Compound; Symmetry; System; Functional; Result; measured
K7CuF9; P4/mmm, #123; -; DFT-r2SCAN; "largest atomic moment 0.70 μB; magnetisation 0.00 T; lead of parallel spins over the best other order -27 meV per magnetic atom"; -
tetragonal BiCoO3; -; -; DFT-r2SCAN; "density 8.00 g/cm³; energy above competing phases 45 meV/atom; cohesive energy 4.37 eV/atom"; -
full-Heusler Fe2TiGe; -; -; DFT-r2SCAN; "density 8.18 g/cm³; cohesive energy 4.76 eV/atom"; -
rock-salt TiC; Fm-3m; -; GFN1-xTB (tight binding); volume 9.8 Å³ per atom; volume 10.13 Å³/atom (diffraction)
CaBeO2; P3121, #152; -; DFT-r2SCAN; volume 10.5 Å³ per atom; -
NaRh4As3; P4/mmm, #123; -; DFT-r2SCAN; "shear modulus 58 GPa; Young's modulus 150 GPa"; -
VTe2; C2/m; double counting: fixed, kelvin: 600; PBEsol+DMFT at 600 K with a fixed double counting; magnetic ions' share of the states at the poorer edge of the gap by DMFT, taken as 0 if there is no gap or a wide band sets it 0.0 %; -
AlYO3; P3m1, #156; -; SCAN; lowest optical phonon at the zone centre (negative if imaginary) 149.4 cm⁻¹; -
Sb7As5O18; Pc; -; HSE06+D3; "calculated least direct gap 3.34 eV; density 5.24 g/cm³; energy above competing phases 31 meV/atom"; -
YNi3CuAl; P2/m, #10; -; DFT-r2SCAN; "density 6.96 g/cm³; energy above competing phases 8 meV/atom; cohesive energy 4.71 eV/atom; states at Fermi level 0.60 per eV per atom"; -
Al3BS6; C2, #5; -; DFT-r2SCAN; formation energy -0.97 eV per atom; -
NbBe2; Fd-3m, #227; -; PBEsol with the coupling to phonons; Sommerfeld coefficient γ 4.13 mJ/(mol K²); -
KPtBi; P21/m, #11; non-spin-polarized; DFT-r2SCAN; calculated band gap 0.00 eV; -
K2MgF4; Fd-3m; -; DFT-r2SCAN; formation energy -3.24 eV per atom; -
Cs5V2Sb2As2; C2/m, #12; -; r2SCAN+rVV10; formation energy -0.57 eV per atom; -
MgPbSe2; P4/mmm, #123; -; DFT-PBEsol; "longitudinal speed of sound in a polycrystal 3.941 km/s; transverse speed of sound in a polycrystal 2.246 km/s; elastic Debye temperature 254.2 K"; -
Lu2O2(SeO3); Cmc21; -; DFT-r2SCAN; volume 14.6 Å³ per atom; -
Ga4C3; R-3m, #166; neutral C self-interstitial, 28-site supercell, μ_Ga at the Ga-rich limit; PET-MAD-S 1.6 (machine-learned potential); formation energy 2.62 eV; -
LaNi2P2; I4/mmm, #139; -; DFT-PBE; "density 6.79 g/cm³; energy above competing phases 15 meV/atom; cohesive energy 5.15 eV/atom; states at Fermi level 0.40 per eV per atom"; -
Cu2NiO4; Fd-3m, #227; double counting: fixed, kelvin: 600; PBEsol+DMFT at 600 K with a fixed double counting, paramagnetic; "paramagnet's gap by DMFT 0.0 eV; mass enhancement by DMFT 2.3; electronic heat capacity coefficient γ by DMFT, per formula unit 60.4 mJ/(mol K²); paramagnet's largest lasting local moment along one axis by DMFT 1.2 μB; largest instantaneous local moment along one axis by DMFT 1.70 μB"; -
Li2Ni3O5; C2/m, #12; -; r2SCAN+U; "density 5.33 g/cm³; energy above competing phases 30 meV/atom; states at Fermi level 0.18 per eV per atom"; -
InO(OH); Pmn21; -; r2SCAN+rVV10; "density 6.18 g/cm³; energy above competing phases -10 meV/atom; cohesive energy 4.30 eV/atom"; density 6.25 g/cm³ (X-ray density)
CrFeB2; I41md, #109; -; DFT-r2SCAN; volume 8.2 Å³ per atom; -
BaI2Cl4; I4/mmm, #139; -; DFT-r2SCAN; "density 3.30 g/cm³; cohesive energy 2.69 eV/atom"; -